Within HSE06, Sn4SSeTe2 (R-3m) (on the lattice of Pb4SSeTe2) is found to have a computed Eg^dir of 0.283 eV.

Within r²SCAN, CaGe2HfO7 (C2) is found to have a band center of the strongest IR absorption of 735 cm⁻¹, an IIR of the strongest band of 1695 km/mol, a total integrated IR intensity of 8712 km/mol and a maximum polar-mode LO frequency ωLO of 919 cm⁻¹.

Holes in hafnium carbodiimide (Pbcn) was studied in r²SCAN + spin-orbit coupling, where its Seebeck coefficient (1e+18 cm⁻³ doping, 600 K) equals 670 μV/K, its Seebeck coefficient (1e+19 cm⁻³ doping, 600 K) equals 472 μV/K, its Seebeck coefficient (1e+20 cm⁻³ doping, 600 K) equals 278 μV/K and its Seebeck coefficient (1e+21 cm⁻³ doping, 600 K) equals 112 μV/K.

Within r²SCAN, LiAcOBr2 (P4/nmm) is found to have a conduction-band effective mass of 0.68 m₀.

discandium carbide (R-3m) was studied in r²SCAN, where its slope of ln(magnetic moment) vs. ln(volume) equals 4.72 and its bulk modulus (K) equals 82.1 GPa.

KTaO3 (Cmmm) was studied in PET-OMat-S (machine-learned potential), where its volume equals 13.8 Å^3/atom. Measurements on KTaO3 (Pm-3m) find a volume of 12.69 Å³/atom (298 K, diffraction).

magnesium metagermanate (P21/m) was studied in HSE06+BSE, where its Eb (lowest direct exciton) equals 0.836 eV, its EX (lowest bright state) equals 4.196 eV and its 589 nm refractive index with excitonic contributions included equals 1.798. As measured, MgGeO3 (phase not stated) has a refractive index of 1.755 (at 589 nm, middle principal value).

Within PBEsol, KTiO3 (C2/m) (on the lattice of KHfO3) (remark: without LO-TO splitting) is found to have a maximum zone-center phonon frequency (no LO-TO splitting) of 841 cm⁻¹.

Bi12Ir4Sn (Im-3) was studied in r²SCAN+rVV10, where its unscreened plasma frequency equals 2.98 eV, its root mean square (RMS) electron velocity on the Fermi surface equals 5.66 ×10⁵ m/s and its product of resistivity and mean free path equals 32.6 ×10⁻¹⁶ Ω m².

Se6TlU2 (Immm) was studied in r²SCAN+rVV10, where its average atomic basin volume of thallium from Bader analysis equals 30.7 Å^3, its average atomic basin volume of uranium from Bader analysis equals 19.8 Å^3 and its average atomic basin volume of selenium from Bader analysis equals 28.7 Å^3.

Within r²SCAN, AgF4Na2 (P21/c) (calculated at 300 K) is found to have a frequency ω at which the normalized cumulative κL of 100 nm grains reaches 50% of 59 cm⁻¹ and a frequency ω at which the normalized cumulative κL of 100 nm grains reaches 90% of 176 cm⁻¹.

BiCrO6W (P42nm) was studied in HSE06, where its size of the largest magnetic moment inside any chromium atomic sphere equals 2.46 μ_B.

Within PBEsol, HgSe2Zn (Pna21) (remark: without LO-TO splitting) is found to have a maximum zone-center phonon frequency (no LO-TO splitting) of 216 cm⁻¹.

Within HSE06, Cl5Cs2OU (I4mm) is found to have a computed bandgap of 3.71 eV.

trivanadium heptoxide (C2/c) (calculated at 600 K) was studied in r²SCAN+U, where its frequency ω at which the normalized cumulative κL of 100 nm grains reaches 50% equals 82 cm⁻¹ and its frequency ω at which the normalized cumulative κL of 100 nm grains reaches 90% equals 549 cm⁻¹.

Within r²SCAN, LaO6RuSrZn (Pc) is found to have a K0 of 156 GPa.